| Compound | Symmetry | System | Method | Remark | Result | measured |
|---|---|---|---|---|---|---|
| K2Al2O7H6 | Aea2 | - | DFT-r2SCAN | - | gap slope with pressure 100 meV/GPa; theoretical gap slope with log volume -3.37 eV; theoretical least direct gap slope with log volume -3.37 eV; hydrostatic bulk modulus 33.6 GPa | - |
| MgCd2S3 | Imm2 | Cd vacancy | r2SCAN with HSE06 band edges | further charges may be stable | zero phonon line (electron capture at charge +2) 1.61 eV; relaxation energy (electron capture at charge +2) 1.21 eV; mean phonon energy (electron capture at charge +2) 28 meV; lower bound on the Huang Rhys factor (electron capture at charge +2) 43.8; classical barrier to nonradiative capture (electron capture at charge +2) 0.03 eV | - |
| PtPd6Ca3B2 | R-3m | - | DFT-r2SCAN | - | states at the Fermi level 0.18 per eV per atom | - |
| ScCuCaTe3 | C2/m | - | r2SCAN+rVV10 | - | field gradient Vzz (Ca) -1.62 ×10²¹ V/m²; field gradient's asymmetry (Ca) 0.33; quadrupole coupling size (Ca) 1.60 MHz; highest NQR line (Ca) 0.338 MHz; field gradient Vzz (Cu) 1.19 ×10²¹ V/m²; field gradient's asymmetry (Cu) 0.50 | - |
| SnK2Br4 | C2/m | - | optPBE-vdW | doubtful: it relaxed to a cell whose proportions differ from the given one's by over 8% | lowest optical phonon at the zone centre (negative if imaginary) 37.92 cm⁻¹ | - |
| YKSiS4 | P21 | - | DFT-r2SCAN | - | rms displacement along one axis at 0 K (K) 0.072 Å; rms displacement along one axis at 0 K (Y) 0.043 Å; rms displacement along one axis at 0 K (Si) 0.049 Å; rms displacement along one axis at 0 K (S) 0.055 Å | - |
| Pt6CoFe | R-3m | 2:2 superlattice | DFT-PBEsol | - | formation energy -0.11 eV per atom | - |
| InHOSe | P21/m | - | DFT (LDA) | doubtful: it includes the strain energy of another functional's geometry | formation energy -1.09 eV per atom | - |
| LaCmZr2O7 | Imma | - | DFT-r2SCAN | - | energy above hull 0.0 meV/atom; cohesive energy 7.27 eV/atom; density 7.29 g/cm³; net moment 0.00 μB per formula unit; formation energy with spin-orbit coupling -3.723 eV/atom | - |
| PdLa3Cl3 | I4132 | - | r2SCAN+rVV10 | - | formation energy -1.84 eV per atom | - |
| Cs2HgPdCl6 | I4/mmm | - | r2SCAN + SOC | The undoped crystal's own electrons and holes change the coefficient by 10 μV/K or more up to 10¹⁸ per cm³ at 900 K, and the second set's often at heavier doping and lower temperature too. Those values hang on the gap, and on giving electrons and holes the same relaxation time. r2SCAN usually makes a gap too narrow. HSE06 gives these bands a gap of 2.15 eV | undoped carriers of each sign (600 K) 6e+15 per cm³; undoped carriers of each sign (900 K) 4.2e+17 per cm³ | - |
| GaInCo4Y4 | C2 | moments aligned ferromagnetically | DFT-PBEsol | - | magnetic moment 0.10 μB per atom | - |
| Au8TaZr | Cmmm | - | HSEsol | doubtful: the cell and its end members may not have kept one structure | energy of mixing from TaAu4 and ZrAu4 in the I4/mmm structure 71.89 meV/atom | - |
| GaFe7N2 | Fm-3m | - | DFT-r2SCAN | - | log moment slope with log volume 0.41; hydrostatic bulk modulus 208 GPa | - |
| amorphous Te51Ge40Sb9 | - | - | r2SCAN+rVV10 | a learned potential made the glass | density 5.62 g/cm³ | - |
| Ni2ScYMg | I-4m2 | - | SevenNet-0 (machine-learned potential) | - | formation energy -0.33 eV per atom | - |
| Bi2STeCl2 | P3m1 | - | rVV10 | - | volume 31.0 Å³ per atom | - |
| MnAl2O4 spinel | Fd-3m | - | optB86b-vdW | - | elastic constant C33 262 GPa; elastic constant C44 91.8 GPa; elastic constant C66 91.8 GPa | C44 124.9 GPa (single crystal, Brillouin scattering) |
| γ-TeO2 | P212121 | Fe on Te's site, in the growth that favours it most | r2SCAN with HSE06 band edges | - | formation energy with Fermi level at valence band top (charge -1) 3.49 eV; formation energy with Fermi level at valence band top (charge -2) 6.41 eV; formation energy with Fermi level at valence band top (charge -3) 10.38 eV | - |
| Ni(111) (Fm-3m) on a GeS(100) (Pnma) substrate | - | - | r2SCAN+rVV10 | - | shortest distance across 2.29 Å; interface dipole 0.82 eV | - |
| NpP2S6 | P42/m | - | r2SCAN+rVV10 shifted to the HSE06 gap | - | theoretical onset above band gap 0.16 eV; onset of direct absorption at 10 per μm 2.53 eV; direct absorption at 589 nm 2.0 per μm; efficiency of an ideal solar cell 0.5 μm thick by direct absorption 22.5 % | - |
| VInBr3 | Pnma | - | DFT-HSE06 | - | sizes of the largest moments within atomic spheres (V) 2.58 μB | - |
| diopside (calcium magnesium metasilicate) | C2/c | Si vacancy | r2SCAN with HSE06 band edges | - | transition level above valence band (+2/+1) 0.76 eV; transition level below conduction band (+2/+1) 6.25 eV; transition level above valence band (+1/0) 1.88 eV; transition level below conduction band (+1/0) 5.13 eV; transition level above valence band (0/-1) 2.44 eV; transition level below conduction band (0/-1) 4.57 eV | - |
| AuSeO3Cl | P-1 | - | DFT-HSE06 | - | theoretical least direct gap 2.88 eV; theoretical band gap with spin-orbit coupling 2.82 eV; theoretical least direct gap with spin-orbit coupling 2.91 eV | - |
| amorphous TiO2-doped Nb2O5 (21.4 mol% TiO2) | - | - | r2SCAN with HSE06's shift | a learned potential made the glass | theoretical Tauc gap 4.107 eV | - |
| Au2Pd4La | I4/mmm | - | DFT-r2SCAN | - | permittivity at 633 nm (ε1) -2.0; permittivity at 633 nm (ε2) 19 | - |
| ScNi2Cu4 | I4/mmm | - | DFT-r2SCAN | - | mean Bader charge (Sc) 1.63 e; mean Bader charge (Ni) -0.19 e; mean Bader charge (Cu) -0.31 e | - |
| Sn_Al, Sn_Ga or Sn_In at the In0.5Al0.5As/In0.5Ga0.5As(001) interface | - | 1.44×10¹⁴ atoms/cm² | DFT-r2SCAN | - | segregation energy (from the interior of In0.5Ga0.5As) 0.05 eV; segregation energy (from the interior of In0.5Al0.5As) -0.09 eV; partition energy (inside In0.5Al0.5As less inside In0.5Ga0.5As) 0.14 eV | - |
| TlGeSbI6 | P312 | - | DFT-PBEsol | - | lowest optical phonon at the zone centre (negative if imaginary) 13.95 cm⁻¹; mean electronic relative permittivity 7.135; long-wavelength refractive index (mean over directions) 2.671 | - |
| LaScPd2Sn2 | P-3m1 | - | DFT-r2SCAN | - | states at Fermi level with spin-orbit coupling 0.35 per eV per atom | - |
| FeNaRb2O4 | C2 | - | r2SCAN+U | - | energy above hull 43 meV/atom; density 3.69 g/cm³ | - |
| Ag2KRbBr4 | I222 | - | r2SCAN+rVV10 | - | mean Bader charge (Rb) 0.84 e; mean Bader charge (K) 0.85 e; mean Bader charge (Ag) 0.42 e; mean Bader charge (Br) -0.63 e | - |